DFT results

Compound & Space group & Case & Theory & Remark & Result & lab value \\
\hline
fluorite-type BaCl$_2$ & - & - & r2SCAN+rVV10 & - & density 3.57 g/cm³; energy above competing phases 15 meV/atom; cohesive energy 4.61 eV/atom & BaCl2 (Pnma): density 3.885 g/cm³, cohesive energy 1282 kJ/mol (298 K, standard enthalpy of atomisation) \\
hexagonal Zr$_2$Ga intermetallic & P6$_3$/mmc & - & r2SCAN & - & interband ε2 (3 eV) 18; interband ε2 (5 eV) 11 & - \\
ZrTi2Pd8 & C2/m & - & r2SCAN & - & interband ε2 (0.5 eV) 64; interband ε2 (0.75 eV) 45; interband ε2 (1 eV) 34; interband ε2 (1.25 eV) 27; interband ε2 (1.5 eV) 23; interband ε2 (2 eV) 26 & - \\
monoclinic rubidium mercury indium chloride (RbHgInCl$_4$) & P2$_1$/m & - & r2SCAN+rVV10 & - & electrons per atom (filled shells, In 5p) 1.4; electrons per atom (filled shells, Cl 3p) 5.5; band centre from the valence band top (filled shells, Cl 3p) -2.57 eV & - \\
Hf2AsN & R3m & - & r2SCAN & - & states at Fermi level with spin-orbit coupling 0.06 per eV per atom & - \\
HfW4O12 & P-1 & - & r2SCAN+U & - & energy above competing phases 106 meV/atom & - \\
monoclinic Ge$_3$Se$_2$S & C2/m & hole transport & r2SCAN+SOC & The undoped crystal's own electrons and holes change the coefficient by 10 μV/K or more up to 10¹⁸ per cm³ at 300 K, up to 10¹⁹ at 600 K and up to 10¹⁹ at 900 K, and the second set's often at heavier doping and lower temperature too. Those values hang on the overlap, and on giving electrons and holes the same relaxation time. r2SCAN can close a real gap. HSE06 gives these bands a gap of 0.15 eV & highest power factor over relaxation time (300 K) 6.0 ×10¹⁰ W/(m K² s); highest power factor over relaxation time (600 K) 30 ×10¹⁰ W/(m K² s); highest power factor over relaxation time (900 K) 71 ×10¹⁰ W/(m K² s) & - \\
triclinic barium silver palladium fluoride (BaAgPdF$_6$) & P1 & - & r2SCAN & - & bulk modulus 59 GPa & - \\
monoclinic C$_{10}$H$_8$CoN$_2$S$_2$ & C2/c & - & r2SCAN+rVV10 & - & mean Bader charge (N) -1.36 e; mean Bader charge (H) 0.08 e; mean Bader charge (Co) 1.06 e; mean Bader charge (C) 0.17 e; mean Bader charge (S) -0.31 e & - \\
trigonal ScSnIO$_6$ & P312 & - & MS-B86bl & - & volume 12.7 Å³/atom & - \\
cubic Fr$_2$RbScAt$_6$ & Fm$\bar{3}$m & - & r2SCAN+rVV10 & - & mean Bader charge (Fr) 0.86 e; mean Bader charge (Rb) 0.77 e; mean Bader charge (Sc) 1.75 e; mean Bader charge (At) -0.71 e & - \\
orthorhombic bismuth palladium oxide (BiPdO$_4$) & Cmmm & - & r2SCAN & - & shear modulus 65 GPa; Young's modulus 173 GPa & - \\
triclinic C$_9$H$_{12}$CuN$_2$O$_7$ & P$\bar{1}$ & - & r2SCAN+rVV10 & - & site moments (Cu) 0.69 μB & - \\
P$\bar{6}$m2 MoC (10$\bar{1}$1) on P$\bar{3}$m1 Ge$_2$Sb$_2$Te$_5$ (0001) & - & - & r2SCAN+rVV10 with HSE06 band edges & this method failed a lab check: a barrier's change between two metals on one substrate & electron barrier -0.13 eV; hole barrier 0.46 eV & - \\
Fd-3m Mg2GeO4(110) on Fd-3m Ge(110) & - & - & r2SCAN+rVV10 & - & work of separation 2.02 J/m²; shortest distance across 1.85 Å; interface dipole 0.466 eV & - \\
orthorhombic yttrium zinc telluride (Y$_4$ZnTe$_3$) & Cmmm & - & r2SCAN+rVV10 & - & interband ε2 (0.5 eV) 45; interband ε2 (0.75 eV) 29; interband ε2 (1 eV) 22; interband ε2 (1.25 eV) 16; interband ε2 (1.5 eV) 11; interband ε2 (2 eV) 7.2 & - \\
tetragonal La$_9$Ga$_4$ intermetallic & I4/m & - & r2SCAN & - & states at the Fermi level per eV per atom of its element (La 5d) 0.91; states at the Fermi level per eV per atom of its element (La 4f) 0.11; states at the Fermi level per eV per atom of its element (Ga 4s) 0.024; states at the Fermi level per eV per atom of its element (Ga 4p) 0.29 & - \\
trigonal Nd$_2$O$_2$S & P$\bar{3}$m1 & - & r2SCAN & - & shear modulus 60.1 GPa; Young's modulus 154 GPa; Poisson ratio 0.28; density 6.27 g/cm³; hydrostatic bulk modulus 115 GPa; universal anisotropy index 0.09 & density 6.22 g/cm³ \\
orthorhombic calcium magnesium germanide (CaMgGe) & Pnma & Ca-on-Mg antisite defect, at the chemical potential limit most favorable to the defect & r2SCAN with HSE06 band edges & - & formation energy with Fermi level at valence band top (charge 0) 0.34 eV & - \\
orthorhombic Cu$_2$Au$_3$Ga intermetallic & Cmmm & - & r2SCAN & - & states at the Fermi level per eV per atom of its element (Cu 3d) 0.11; states at the Fermi level per eV per atom of its element (Au 5d) 0.093; states at the Fermi level per eV per atom of its element (Ga 4s) 0.15; states at the Fermi level per eV per atom of its element (Ga 4p) 0.36 & - \\
trigonal CsLiGeF$_6$ & P312 & +3% (0001) biaxial strain, out-of-plane dimension fixed & PBEsol & - & lowest optical phonon at the zone centre (negative if imaginary) 44.04 cm⁻¹ & - \\
monoclinic Fe$_2$Ni$_4$SeS$_3$ & Cm & - & r2SCAN & - & density 6.957 g/cm³; mean distance to the nearest neighbour 2.173 Å; lattice constant a 10.88 Å; lattice constant b 4.803 Å; lattice constant c 5.508 Å; β of the conventional cell 120.1 ° & - \\
TlCu3Sc2S5 & Cmcm & temperature: 300 & Boltzmann equation in PET-MAD, on a structure that the potential relaxed and DFT didn't & - & mean lattice thermal conductivity at 300 K by the Boltzmann equation in a learned potential 1.17 W/(m K); lattice thermal conductivity in its best direction at 300 K by the Boltzmann equation in a learned potential 1.61 W/(m K); lattice thermal conductivity in its worst direction at 300 K by the Boltzmann equation in a learned potential 0.72 W/(m K); ratio of the best direction's lattice thermal conductivity to the worst's at 300 K by the Boltzmann equation in a learned potential 2.22; mean lattice thermal conductivity with one isotope of each element at 300 K by the Boltzmann equation in a learned potential 1.17 W/(m K); mean width of the phonons, as a share of their frequency, at 300 K by the Boltzmann equation in a learned potential 5.21 % & - \\
cubic (H$_3$O)$_2$KAlF$_6$ & Pa$\bar{3}$ & - & r2SCAN shifted to the HSE06 gap & - & onset of direct absorption at 10 per μm 10.21 eV; direct absorption at 589 nm 0.00 per μm; efficiency of an ideal solar cell 0.5 μm thick by direct absorption 0.0 % & - \\
orthorhombic potassium gallium oxide (KGaO$_2$) & Pna2$_1$ & - & r2SCAN & - & volume 15.3 Å³/atom & KGaO2 (Pbca): volume 15.07 Å³/atom (diffraction) \\
orthorhombic zirconium germanide (Zr$_2$Ge$_3$) & Pmmn & (001)-oriented surface, slab: large & RPBE & - & adsorption energy of H by RPBE -0.06 eV; adsorption energy of OH by RPBE 0.13 eV; adsorption energy of H less that of OH by RPBE -0.18 eV & - \\
Li2PbBr4 & C2/m & - & HSE06 & - & theoretical smallest direct gap 4.311 eV & - \\
monoclinic tantalum niobium carbide (Ta$_5$NbC$_4$) & C2/m & - & r2SCAN & - & reflectance (450 nm) 47 %; reflectance (550 nm) 51 %; reflectance (633 nm) 53 %; reflectance (650 nm) 54 % & - \\
orthorhombic Tl$_2$MnF$_5$·H$_2$O & Cmcm & - & r2SCAN+SOC & - & orbital moments (spins along c, Mn) -0.026 μB; orbital moments (spins along b, Mn) -0.006 μB & - \\
trigonal Ge$_5$C$_2$F$_2$ & P$\bar{3}$m1 & - & r2SCAN+rVV10 & - & formation energy -0.63 eV/atom & - \\
NiPt9Ga2 & P4/mmm & - & r2SCAN & - & net magnetic moment 0.00 μB/atom & - \\
monoclinic C$_{10}$H$_{18}$CuN$_2$O$_8$ & P2$_1$/c & - & r2SCAN+rVV10 & - & field gradient Vzz (N) -7.72 ×10²¹ V/m²; field gradient's asymmetry (N) 0.10; quadrupole coupling size (N) 3.82 MHz; highest NQR line (N) 2.96 MHz; field gradient Vzz (Cu) -18.4 ×10²¹ V/m²; field gradient's asymmetry (Cu) 0.11 & - \\